Simulation summary

compound & symmetry & expt. & functional & result \\
\hline
CaTe$_2$F$_{10}$ & C2/c, #15 & - & r2SCAN+rVV10 & theoretical least direct gap 5.93 eV; theoretical band gap with spin-orbit coupling 5.70 eV \\
RuMo$_2$Se$_4$ & P$\bar{1}$, #2 & RuMo2Se4 (Chevrel phase, R-3): band gap 1.3 eV & DFT-HSE06 & theoretical least direct gap 1.07 eV; theoretical band gap with spin-orbit coupling 0.99 eV \\
Ba$_2$CrTaS$_6$ & R$\bar{3}$m, #166 & - & DFT-HSE06 & theoretical least direct gap 1.35 eV; theoretical band gap with spin-orbit coupling 1.32 eV \\
C$_{16}$H$_{17}$N$_3$O$_3$ & P$\bar{1}$, #2 & - & DFT-HSE06 & theoretical least direct gap 4.56 eV; theoretical band gap with spin-orbit coupling 4.53 eV \\
Ru$_2$Si$_2$O$_9$ & P1, #1 & - & r2SCAN+rVV10 & theoretical least direct gap 1.16 eV \\
C$_{16}$H$_{10}$O$_{10}$Zn$_2$ & P$\bar{1}$, #2 & - & DFT-HSE06 & theoretical least direct gap 3.52 eV; theoretical band gap with spin-orbit coupling 3.52 eV \\
FrH$_2$ & C2/m, #12 & - & DFT-HSE06 & theoretical least direct gap 3.29 eV; theoretical band gap with spin-orbit coupling 3.09 eV; theoretical least direct gap with spin-orbit coupling 3.26 eV \\
Na$_2$SrTa$_2$O$_7$ & I4/mmm, #139 & - & DFT-r2SCAN & theoretical least direct gap 3.04 eV; theoretical band gap with spin-orbit coupling 2.60 eV \\
Cs$_3$Ca$_2$I$_7$ & I4/mmm, #139 & - & DFT-HSE06 & theoretical least direct gap 4.98 eV; theoretical band gap with spin-orbit coupling 4.54 eV; theoretical least direct gap with spin-orbit coupling 4.63 eV \\
InGeSe & R$\bar{3}$m, #166 & - & DFT-HSE06 & theoretical least direct gap 0.75 eV; theoretical band gap with spin-orbit coupling 0.72 eV \\
SrRhTeO6 & P312 & - & DFT-HSE06 & theoretical least direct gap 1.81 eV \\
Be$_6$SiC$_4$ & P$\bar{4}$m2, #115 & - & DFT-HSE06 & theoretical least direct gap 1.38 eV \\
RbSr$_2$Nb$_3$O$_{10}$ & P4/mmm, #123 & - & DFT-HSE06 & theoretical least direct gap 3.35 eV; theoretical band gap with spin-orbit coupling 2.91 eV \\
C$_{20}$H$_{20}$S$_2$ & P$\bar{1}$, #2 & - & DFT-HSE06 & theoretical least direct gap 3.37 eV; theoretical band gap with spin-orbit coupling 3.37 eV \\
CaSnN₂ & R-3m, rhombohedral & band gap 2.3 eV (UV-vis diffuse reflectance) & DFT-HSE06 & theoretical least direct gap 2.90 eV; theoretical band gap with spin-orbit coupling 2.84 eV \\
HfSeS & R3m, #160 & - & HSE06+D3 & theoretical least direct gap 2.36 eV; density 6.95 g/cm³; energy above competing phases 14 meV/atom \\